Computed values

Crystal & Symmetry & Case & Theory & Remark & Result & experiment \\
\hline
Sc4Ir7Si6 & Im-3m & - & r2SCAN meta-GGA & - & average volume of scandium atoms by Bader partitioning 9.8 Å3; average volume of iridium atoms by Bader partitioning 20.3 Å3; average volume of silicon atoms by Bader partitioning 12.9 Å3 & - \\
Bi2S3 & R-3m & (0001) surface & r²SCAN+rVV10 & - & valence band maximum below the vacuum level 6.39 eV & - \\
MnSn$_2$SbSe$_5$ & Cmc2$_1$ & - & r²SCAN+rVV10 & - & energy above the ground-state hull 66 meV/atom; cohesive energy E$_c$ 3.42 eV atom⁻¹; crystal density 5.83 g/cm3; DFT+SOC formation energy -0.448 eV atom⁻¹ & - \\
Bi$_2$O$_2$(SeO$_4$) & Ccce & - & HSE06 hybrid DFT & - & theoretical bandgap 3.53 eV & - \\
Y$_2$PtCu$_4$Ga$_3$ & P$\bar{4}$m2 & - & r2SCAN meta-GGA & - & bulk elastic modulus 113 GPa & - \\
MgCd2PuO6 & R3 & - & r2SCAN meta-GGA & - & magnetic moment at the Pu site 2.08 μ_B & - \\
BeCdSi$_2$As$_4$ & I$\bar{4}$ & (100)-oriented surface & r2SCAN meta-GGA & - & valence band maximum below the vacuum level 5.05 eV & - \\
NaNd2OsO6 & P21/c & - & r2SCAN meta-GGA & - & bulk elastic modulus 126 GPa & - \\
RbFeScF$_6$ & C2 & - & r²SCAN+U shifted to the HSE06 gap & - & static index of refraction (electronic only) 1.43; clamped-ion dielectric permittivity ε(∞) 2.05; optical constant n at 589 nm 1.44; long-wavelength birefringence 0.017; birefringence at 589 nm 0.018; Abbe coefficient 69 & - \\
Y4PtGa3 & Pmm2 & - & r2SCAN meta-GGA & - & shear modulus 32.0 GPa; Young's modulus 84.5 GPa; lateral contraction ratio ν 0.32; crystal density 6.73 g/cm3; hydrostatic bulk modulus 78.1 GPa; universal anisotropy index (5G_V/G$_R$ + K$_V$/K$_R$ − 6) 2.0 & - \\
MgRhAl$_3$ & Pnma & - & r2SCAN meta-GGA & - & ω$_p$ 4.42 eV; r.m.s. Fermi speed 6.24 ×10⁵ m/s; interconnect figure of merit ρλ 16.7 ×10⁻¹⁶ Ω m²; minimum unscreened plasma frequency 3.42 eV; largest principal plasma frequency 5.91 eV; electrical resistivity times electron mean free path (ρ·λ) for transport along the best axis 9.56 ×10⁻¹⁶ Ω m² & - \\
ThUO$_4$ & R$\bar{3}$m & - & r²SCAN+U & - & closest U–O contact distance 2.39 Å; closest Th–O contact distance 2.40 Å & - \\
LiMnNp$_2$O$_8$ & Cmmm & - & r2SCAN meta-GGA & - & hole effective mass along the a axis 2.0 mₑ & - \\
UFeB$_4$ & Pbam & - & r2SCAN meta-GGA & - & DOS at the Fermi level 0.52 per eV per atom & - \\
EuCu5 & P6/mmm & - & r2SCAN meta-GGA & - & unscreened Drude plasma energy 4.98 eV; minimum unscreened plasma energy over polarizations 3.84 eV; negative of the ratio of the real to the imaginary part of the permittivity at 633 nm 0.80; solar absorptivity of the opaque material 30 %; T$_{vis}$ of a 10 nm film 36 %; hyperbolic spectral bandwidth Δ(ħω) 0.00 eV & - \\
C$_6$H$_{16}$Ag$_2$Cl$_4$N$_2$ & P2$_1$/c & - & r²SCAN+rVV10 shifted to the HSE06 gap & - & static index of refraction (electronic only) 1.72; clamped-ion dielectric permittivity ε(∞) 2.97; optical constant n at 589 nm 1.75; long-wavelength birefringence 0.034; birefringence at 589 nm 0.037; Abbe coefficient 40 & - \\
skippenite (Bi2Se2Te) & R-3m & at 1.5 GPa & PET-MAD-S 1.6+D3(BJ) (machine-learned potential) & - & atomic volume 29.5 Å^3/atom & Bi2Se2Te (R-3m) at ambient pressure: volume 29.43 Å³/atom (diffraction) \\
K3Na3FeCl8 & C2/m & - & r²SCAN+U+rVV10 & - & E(VB) − E(VB−1) in the spin channel of the valence-band maximum 1.36 eV; energy distance to the opposite-spin VBM 0.77 eV & - \\
LaCeCd$_2$As$_2$O$_2$ & P4mm & - & r2SCAN meta-GGA & - & magnetic moment 0.12 μB/atom & - \\
CsAlSn$_4$Ge & Fdd2 & (010)-oriented surface & r2SCAN meta-GGA & - & surface energy γ 0.43 J/m² & - \\
Sr2CuZn2Sb3 & P63/mmc & - & r²SCAN+rVV10 & - & heat of formation -0.69 eV atom⁻¹ & - \\
C5H5N2NaO4 & P-1 & electrons & r²SCAN + SOC & The electrons are so heavy that they may hop rather than move in bands, which the calculation assumes & Seebeck coefficient S at T = 600 K and doping concentration 1e+18 cm⁻³ -778 uV/K; Seebeck coefficient S at T = 600 K and doping concentration 1e+19 cm⁻³ -580 uV/K; Seebeck coefficient S at T = 600 K and doping concentration 1e+20 cm⁻³ -381 uV/K; Seebeck coefficient S at T = 600 K and doping concentration 1e+21 cm⁻³ -179 uV/K & - \\
Mg$_3$Nb$_2$O$_8$ & Cmce & - & r2SCAN meta-GGA & - & Nb-site V$_{zz}$ -3.64 ×10²¹ V/m²; η$_Q$(Nb) 0.07; modulus of the niobium nuclear quadrupole coupling e²Qq/h 28.2 MHz; highest pure quadrupole resonance frequency of niobium 4.70 MHz & - \\
Cd$_3$Si$_6$As$_8$ & P4$_3$32 & - & r²SCAN+rVV10 & - & crystal density 4.58 g/cm3; decomposition energy ΔE$_d$ (compound minus competing phases) 12 meV/atom; cohesive energy E$_c$ 3.52 eV atom⁻¹ & - \\
ZnCd2HgS3Se & Pm & - & r²SCAN+SOC & - & heat of formation -0.68 eV atom⁻¹ & - \\
Ni$_4$Cu$_3$Sn & Pmma & Sn-119 Mossbauer data & r2SCAN meta-GGA & - & Sn Mössbauer isomer shift with respect to CaSnO$_3$ or SnO$_2$ 1.36 mm/s; quadrupole splitting (QS) at the Sn site 0.34 mm/s; Sn-site V$_{zz}$ -4.12 ×10²¹ V/m²; η$_Q$(Sn) 0.10 & - \\
Eu$_2$H$_2$BrCl & P4mm & - & r2SCAN meta-GGA & - & closest Eu–H contact distance 2.43 Å; closest Eu–Cl contact distance 3.04 Å; closest Eu–Br contact distance 3.13 Å & - \\
YBi3Se6 & P21/m & - & r²SCAN+rVV10 shifted to the HSE06 gap & - & static index of refraction (electronic only) 3.48; clamped-ion dielectric permittivity ε(∞) 12.1; optical constant n at 589 nm 4.43; long-wavelength birefringence 0.134; birefringence at 589 nm 0.254; photon energy hν at the 1 per micron onset of direct absorption 1.64 eV & - \\
K$_2$ZrTeSe$_2$ & Cmcm & - & r²SCAN+rVV10 & - & energy above the ground-state hull 5 meV/atom; cohesive energy E$_c$ 4.08 eV atom⁻¹; crystal density 3.79 g/cm3; DFT+SOC formation energy -1.459 eV atom⁻¹ & - \\
MgRhF$_6$ & C2/m & - & r²SCAN+rVV10 & - & exfoliation energy (E$_{exf}$) 18.5 meV/Å^2; exfoliation energy E$_{exf}$ 54 meV/atom; ionization potential (IP) of the isolated layer 8.51 eV; monolayer electron affinity 7.95 eV & - \\
BaCr(AsO$_4$)$_2$ & C2/m & - & r²SCAN+U & - & Pugh ratio (K/G) 1.52; longitudinal sound velocity 5.16 km/s; speed of sound (transverse waves) 3.06 km/s; average sound velocity 3.38 km/s; characteristic Debye temperature Θ 417 K; minimum lattice thermal conductivity 1.1 W/m·K & - \\
I4/mmm VNi$_3$(112) covered by P$\bar{3}$m1 Sb$_2$Te(0001) & - & - & r²SCAN+rVV10 & - & work of separation 1.85 J/m²; minimum distance across the interface d$_{min}$ 2.51 Å; contact potential difference -0.875 eV & - \\